Simulation summary

When orthorhombic nickel cobalt telluride NiCoTe2 (Ibam) is calculated with r2SCAN+rVV10, the DOS at the Fermi level (SOC included) is 0.56 per eV per atom.
When monoclinic Pd3Cu2Au2 intermetallic (C2/m) is calculated with r²SCAN, the free-carrier plasma energy without interband screening is 5.38 eV, the lowest unscreened intraband plasma energy over electric-field directions is 5.10 eV, the plasmonic figure of merit −ε′/ε″ at 633 nm is 0.54, the solar absorptance of an opaque sample is 33 %, the visible light transmittance of a 10 nm film is 28 % and the spectral width of the hyperbolic regime is 0.00 eV.
We ran r²SCAN on orthorhombic barium indium niobium oxide Ba4InNbO8 (Cmmm) and found that its bulk modulus B0 is 110 GPa.
We ran r²SCAN on UPdGa (P-62m) and found that its orbital-resolved DOS at EF for U 6d (eV⁻¹ per U atom) is 0.45, its orbital-resolved DOS at EF for U 5f (eV⁻¹ per U atom) is 1.90, its orbital-resolved DOS at EF for Pd 4d (eV⁻¹ per Pd atom) is 0.17, its orbital-resolved DOS at EF for Ga 4s (eV⁻¹ per Ga atom) is 0.024 and its orbital-resolved DOS at EF for Ga 4p (eV⁻¹ per Ga atom) is 0.32.
We ran r²SCAN on tetragonal HoOCl (P4/nmm) and found that its phonon free energy at 50 K is 47 meV/atom, its phonon free energy at 100 K is 44 meV/atom, its phonon free energy at 200 K is 29 meV/atom, its phonon free energy at 298 K is 5 meV/atom, its phonon free energy at 600 K is -109 meV/atom and its phonon free energy at 1000 K is -317 meV/atom.
We ran r2SCAN+U on orthorhombic potassium iron fluoride K2FeF5 (Pnma) and found that its effective mass of holes in the b direction is 15 m_0.
When cubic gallium vanadium sulfide GaV4S8 (F-43m) (double counting: fixed, bands: pbesol, kelvin: 600) is calculated with PBEsol+DMFT at 600 K with a fixed double counting, the magnetic-ion character at the poorer band edge in DMFT, set to 0 if gapless or if a wide band determines the gap is 0.00 %.
When Be_Al in κ-Al2O3 (Wyckoff position 4a (0.18, 0.35, 0.2)) is calculated with r2SCAN with HSE06 band edges (remark: further charges may be stable), the zero-phonon line for electron capture in charge state 0 is 5.37 eV, the lattice relaxation energy for electron capture by the 0 charge state is 1.40 eV, the mean phonon energy Eph for capture of an electron by the 0 charge state is 80 meV, the lower bound on the electron–phonon coupling strength (Huang–Rhys S) for electron capture at defect charge 0 is 17.5, the classical ΔEb for nonradiative electron capture at charge 0 is 2.82 eV and the Eem (radiative e⁻ capture, initial charge 0) is 3.97 eV.
When tetragonal Bi2CmO4Br (P4/mmm) is calculated with HSE, the theoretical energy gap is 1.77 eV.
We ran r²SCAN on La2Cr2Si2N (C2/m) and found that its mean La Bader volume is 21.4 Å³, its mean Cr Bader volume is 13.6 Å³, its mean Si Bader volume is 23.4 Å³ and its mean N Bader volume is 13.7 Å³.
We ran r²SCAN on tetragonal yttrium platinum gallium germanide Y2Pt4GaGe3 (P-4m2) and found that its C11 is 192 GPa, its C12 is 96.1 GPa, its C13 is 140 GPa, its C33 is 203 GPa, its C44 is 42.9 GPa and its C66 is 2.1 GPa.
When Pb4Ga4GeS12 (P-421c) (+3.6% biaxial strain in the (001) plane) is calculated with HSE, the cell length a is 13.30 Å, the lattice parameter c is 6.123 Å, the ρ_calc is 4.797 g/cm^3, the average nearest-neighbor distance ⟨dNN⟩ is 2.381 Å, the minimum distance from Pb to its nearest neighbors is 2.811 Å and the maximum first-shell Pb–neighbour separation r_max is 3.845 Å. Measurements on unstrained Pb4Ga4GeS12 (P-421c) find a = 12.673, c = 6.128 Å. Measurements on unstrained Pb4Ga4GeS12 (tetragonal, P-421c) find a density of 5.281 g/cm³ (calculated from X-ray cell).
We ran r²SCAN on monoclinic Pr4B4O11F2 (C2/c) (remark: 4f levels left out) and found that its linear pressure coefficient of Eg is 27.7 meV/GPa, its theoretical hydrostatic deformation potential of the gap (dE_g/dlnV) is -4.09 eV, its theoretical V(∂Eg^dir/∂V) is -3.99 eV and its incompressibility K is 148 GPa.
We ran r2SCAN+rVV10 with HSE06 band edges on Fdd2 PtF4(100) on P4/nmm PbClF(001) and found that its barrier height for holes going from PtF4 to PbClF is -0.90 eV.
When hexagonal Y10NiAl3 intermetallic (P6_3/mmc) is calculated with r²SCAN, the net magnetization is 0.071 T and the spin polarization P at the Fermi energy is 10 %.
We ran r2SCAN+SOC on monoclinic K3Sc3Se2STe3 (Cm) (under uniaxial strain of +0.8% in the [100] direction) and found that its atomic volume is 28.7 A^3/atom.
When WMoTa glass (atomic ratio W:Mo:Ta = 59:33:8) is calculated with r²SCAN (remark: a learned potential made the glass; some cells are partly ordered), the harmonic phonon specific heat at 500 K is 0.159 J/g·K and the harmonic phonon specific heat at 600 K is 0.159 J/g·K.
When monoclinic calcium actinium uranium arsenide Ca3Ac2UAs6 (C2/m) is calculated with r2SCAN+rVV10, the EFG Vzz (Ac) is 8.38 ×10²¹ V/m² and the η of the EFG at Ac is 0.09.
We ran r²SCAN on tetragonal calcium gold nitride Ca5Au2N4 (P4/ncc) and found that its theoretical minimum direct band gap is 0.56 eV and its theoretical E_gap with SO coupling is 0.47 eV.
When monoclinic thallium molybdenum fluoride Tl2MoF5 (C2/c) is calculated with HSE, the theoretical energy gap is 2.66 eV.
When monoclinic In2SnI2Br2 (C2/m) is calculated with r2SCAN+rVV10, the me* along b is 0.28 m_0, the electron m* at 19° relative to the a axis is 0.76 m_0 and the effective mass of electrons at an angle of 19° to the normal of the ab plane is 1.8 m_0.
We ran r2SCAN+rVV10 on P-1 HfZrO4(001) [baddeleyite (001)] on P4/nmm WO3(001) and found that its W_sep is 1.52 J m-2 and its minimum atom–atom distance between film and substrate is 1.88 Å.
We ran HISS on tetragonal AlW3 intermetallic (P4/mmm) and found that its density of states within about 0.2 eV of the Fermi energy is 0.468 states/eV per atom and its average band velocity magnitude at EF is 6.652 10⁵ m/s.
When K3Pb2PaO6 (P-3m1) is calculated with r²SCAN, the dNN(Pb–O) is 2.17 Å, the dNN(Pa–O) is 2.18 Å and the dNN(K–O) is 2.85 Å.
We ran r²SCAN on tetragonal MnFeGa2 intermetallic (P4/mmm) and found that its ρ_calc is 7.74 g/cm^3, its ΔE vs. competing phases is -2 meV/atom, its atomisation energy per atom is 3.58 eV/atom and its D(EF) is 0.44 per eV per atom.
We ran r2SCAN+rVV10 with HSE06 band edges on a film of P4/mmm TiAl(001) on P-3m1 Mg3Nb6O11(01-12) (remark: this method failed a lab check: a barrier's change between two metals on one substrate) and found that its n-type Schottky barrier is 0.41 eV and its p-type Schottky barrier is 0.77 eV.
When the Bi 4f core level of Bi3Se4 (R-3m) (reference: bismuth, in space group 166) is calculated with r²SCAN, the EB referred to the Fermi level is 157.94 eV, the core-electron binding energy shift (ΔCEBE) is 0.94 eV, the initial-state CLS is 1.29 eV and the screening contribution to ΔEB is -0.36 eV.
We ran HSE on LaZn4Pd (F-43m) and found that its atomic volume is 18.1 A^3/atom.
When P4/mmm TiAl(101) on Fm-3m CdO(100) is calculated with r2SCAN+rVV10, the minimum atom–atom distance between film and substrate is 1.77 Å and the interface dipole is 0.74 eV.
When Sc4MgAl3 (P4/mmm) is calculated with r²SCAN, the Re εr at 633 nm wavelength is -2.5 and the imaginary dielectric function ε2(633 nm) is 26.
When tetragonal lanthanum tin nitride La5Sn2N2 (P4/mmm) is calculated with r2SCAN+rVV10, the reflectance at 450 nm is 42 %, the reflectance at 550 nm is 44 %, the reflectance at 633 nm is 42 % and the reflectance at 650 nm is 42 %.
When Al2Mo3N6 (P63/mcm) (rich: N) is calculated with r²SCAN, the surface energy γ of the lowest-energy face in its most stable termination at the nitrogen-rich limit is 2.52 J m-2.